DFT results

According to DFT-r2SCAN, Ra2BaIrO6 [P-1, triclinic] has a V/N of 17.0 Å^3/atom.
At the DFT-r2SCAN level, YNiC [P4_2/mmc, tetragonal] shows a resistivity temperature coefficient α at 300 K of 0.42 % per K, a volume resistivity at 77 K of 1.0 μΩ-cm, an electrical resistivity ρ at 300 K of a 8 nm wire oriented along the most favourable of the three axes of 12 μΩ-cm, a current-weighted electron mean free path at 300 K of 20 nm, a Drude lifetime τ_D at T = 300 K of 41 fs and a κ_el at 300 K from the Wiedemann–Franz relation of 82 W/m-K.
According to r2SCAN and HSE06, CuZnPdF6 [P-31c, trigonal] has a static dielectric constant of 6.0.
At the DFT-r2SCAN level, TaPdPt6 [P4/mmm, tetragonal] shows an unscreened free-electron (Drude) plasma energy of 5.09 eV, a lowest principal unscreened plasma frequency of 4.87 eV, an opaque-surface solar absorptance α_sol of 34 %, a visible light transmission (VLT) through a 10 nm film of 10 %, a hyperbolic bandwidth of 0.00 eV and an average interband ε₂ between 800 and 2500 nm of 46.
At the DFT-r2SCAN level, LiY2Mg2AlB12(102) [Pmc2_1, orthorhombic] shows a surface energy γ of 2.06 J/m^2.
At the DFT-r2SCAN level, ScRh2Ge [I4/mmm, tetragonal] shows an electric field gradient (EFG) V_zz at germanium nuclei of -0.39 ×10²¹ V/m², a (V_xx − V_yy)/V_zz at the Ge site of 0.00, a magnitude of e²qQ/h at the Ge site of 1.87 MHz and a highest pure quadrupole resonance frequency of germanium of 0.311 MHz.
According to DFT-r2SCAN, α-Al4SiC4 (uniaxial ε_[11-20] = +2.25%, ε_⊥ = 0) has a min. optical phonon freq. at Γ (imag. as negative) of 84.59 cm^-1, an orientationally averaged electronic relative permittivity ε_r,∞ of 7.223 and a mean long-wavelength refractive index of 2.688.
According to r2SCAN shifted to the HSE06 gap, Sb2O5 [Cmcm, orthorhombic] has a calculated onset–gap separation (E_onset − E_gap) of 1.30 eV, a photon energy hν at the 10 per micron onset of direct absorption of 4.45 eV, a coefficient of direct absorption for 589 nm light of 0.00 per μm and an ideal solar conversion efficiency of a 0.5 micron thick PV cell without phonon-assisted absorption of 9.8 %.
At the r2SCAN with HSE06 band edges level, the point defect Cu_{As} in sinnerite (Cu6As4S9) (site at 0.26 0.75 1.0, multiplicity 1, Wyckoff letter a) (remark: further charges may be stable) shows a number of unpaired spins in charge state 0 of 0.00, a number of unpaired spins in charge state -1 of 1 and a number of unpaired spins in charge state -2 of 0.00.
At the r2SCAN+U level, Ba2NiF6 [Cmce] shows a calculated smallest direct band-gap energy E_g,dir of 3.76 eV.
According to DFT-r2SCAN, LuAlO3 [I4/mcm, tetragonal] has an oxygen 2p occupation number per atom of 5.1 and an occupied O 2p band center relative to the valence band maximum of -2.32 eV.
At the isotropic Eliashberg theory in PBEsol level, fcc La [Fm-3m] (remark: relaxed again to a volume 9% smaller than its try's) shows a superconducting T_c within the isotropic approximation to Eliashberg theory of 14.2 K. Measurements on it find a superconducting temperature of 6 K (roughly).
At the DFT-r2SCAN level, CaLa2TiO6 [P21/c] shows an average self-force constant of Ca of 188 N/m, an average self-force constant of La of 178 N/m, an average self-force constant of Ti of 303 N/m and an average self-force constant of O of 152 N/m.
According to r2SCAN with HSE06 band edges, Mg on Er's site in NaErS2 [R-3m] has a zero-phonon energy for electron capture at a centre of charge 0 of 2.75 eV, an E_rel (e⁻ capture at q = 0) of 0.71 eV, a mean phonon energy of the q → q − 1 electron-capture transition with q = 0 of 26 meV, a lower limit of the Huang-Rhys parameter for electron capture at q = 0 of 27.6, a classical electron capture barrier for charge state 0 of 1.46 eV and a luminescence band maximum for radiative capture of an electron by the defect with charge 0 of 2.04 eV.
According to DFT-HSE06, the Ge (110)/GaP (110) heterojunction has a valence band offset (Ge relative to GaP) of 1.16 eV. In experiments on the interface of Ge with GaP, the valence band offset is 0.8 eV (Ge's edge is the higher, (110) face, amorphous Ge on GaP(110), photoemission).
At the DFT-HSE06 level, ZrNbAl4 [F-43m, cubic] shows a Voigt-Reuss-Hill Poisson ratio ν_VRH of 0.205, a longitudinal wave velocity of the polycrystalline aggregate of 7.421 km s⁻¹, a polycrystalline transverse sound velocity of 4.518 km s⁻¹ and a Debye temperature from elastic constants of 583.1 K.